Computed values

crystal; symmetry; system; method; remark; result; measured
indium antimonide-I; -; (111) plane strained biaxially by +3%; r2SCAN meta-GGA; -; "lowest ω_opt(Γ) (< 0 if imaginary) 161.1 cm^-1; average κL at room temperature 13.20 W m⁻¹ K⁻¹; lattice contribution to the thermal conductivity normal to the c axis at room temperature 12.85 W m⁻¹ K⁻¹; lattice thermal conductivity κL along c at room temperature 13.91 W m⁻¹ K⁻¹; lattice thermal conductivity (κxx + κyy + κzz)/3 at room temperature with one isotope per element 13.27 W m⁻¹ K⁻¹"; "InSb (F-43m): thermal conductivity = 18 W/(m K) (1e+17 carriers per cm³, 273 K, n-type); unstrained InSb (F-43m): thermal conductivity = 20 W/(m K) (300 K), thermal conductivity = 0.18 W/(cm K) (300 K)"
ε-dititanium nitride; P42/mnm; -; r2SCAN meta-GGA; -; "axial thermal expansivity (1/a)(da/dT) at room temperature 5.6 ppm/K; b-axis CTE at room temperature 5.6 ppm/K; c-axis CTE at room temperature 6.0 ppm/K"; -
InB3N4; Imm2; -; r2SCAN meta-GGA; doubtful: the gap is so narrow that the bands may be inverted; direction-averaged hole mass mh (harmonic mean) 0.556 m_e; -
AlBN2; Pm; -; r2SCAN+rVV10; -; "lowest ω_opt(Γ) (< 0 if imaginary) 285.2 cm^-1; average κL at room temperature 73.44 W m⁻¹ K⁻¹; lattice thermal conductivity (κxx + κyy + κzz)/3 at room temperature with one isotope per element 74.32 W m⁻¹ K⁻¹"; -
SbB2O4F; P32; -; HSE06 hybrid DFT; -; calculated bandgap 5.68 eV; -
Pd8Al2Sb; C2/m; -; r2SCAN meta-GGA; -; maximum ρλ over the transport axes 15.5 ×10⁻¹⁶ Ω m²; -
Sr5Ni2; C2/c; -; r2SCAN meta-GGA; -; nearest-neighbour Sr–Ni distance 3.00 Å; -
LaPtGa2Al; Imm2; -; r2SCAN meta-GGA; -; "nearest-neighbour Pt–Al distance 2.48 Å; nearest-neighbour Pt–Ga distance 2.50 Å; nearest-neighbour La–Ga distance 3.21 Å"; -
cuspidine (Ca4Si2O7F2); -; Mn on the Ca site, 4e site (0.03, 0.08, 0.32); HSE06 hybrid DFT; further charges may be stable; "(+2/+1) CTL above the VBM 0.45 eV; (+2/+1) CTL below the CBM 6.00 eV; (+1/0) CTL above the VBM 2.04 eV; (+1/0) CTL below the CBM 4.42 eV"; -
CoRu; Pmma; for T = 300 K; r2SCAN meta-GGA; "metallic, and in good metals electrons carry most of the heat; the lattice part leaves out scattering by electrons, so may be too high"; "phonon thermal conductivity 20 W m⁻¹ K⁻¹; isotopically pure κph 22 W m⁻¹ K⁻¹; κph with boundary scattering for 100 nm grains 15 W m⁻¹ K⁻¹; lattice component of thermal diffusivity 6.2 mm²/s; volumetric heat capacity at constant volume 3.17 MJ/(m³ K); mode-heat-capacity-weighted average anharmonic linewidth as a percentage of frequency 0.54"; -
GeSb2S4; R-3m; (0001) plane strained biaxially by -2%; r2SCAN+rVV10; -; lowest ω_opt(Γ) (< 0 if imaginary) 41.68 cm^-1; -
Mn8Si; Cmcm; -; r2SCAN meta-GGA; the magnetic order is undecided; net spin moment 0.00 Bohr magnetons per atom; -
Nb2Pd; Fmmm; -; r2SCAN meta-GGA; -; "mass density 9.64 g/cm3; energy above the convex hull of competing phases -16 meV per atom; cohesion energy 5.90 eV atom⁻¹; N(EF) 0.66 per eV per atom"; -
Rb4AuBr3; Cmmm; neutral Au vacancy, 32-atom supercell; HISS; -; "calculated max. energy gap near EF 3.148 eV; calculated HOMO-LUMO gap 0.550 eV; net magnetic moment of the simulation cell (spin only) 1 μ_B; largest on-site spin moment 0.021 μ_B"; -
Ba2YScO5; Cmc21; -; r2SCAN meta-GGA; -; "effective mass of holes in the c direction 4.6 m_e; hole eff. mass (a direction) 5.9 m_e; hole effective mass along b 11 m_e"; -
Ce3MnGaS7; P63; for T = 300 K; r2SCAN meta-GGA; -; "median phonon MFP for thermal transport 48 nm; median velocity of the phonons responsible for heat conduction 2.4 km/s; τ_median of heat-conducting phonons 15 ps"; -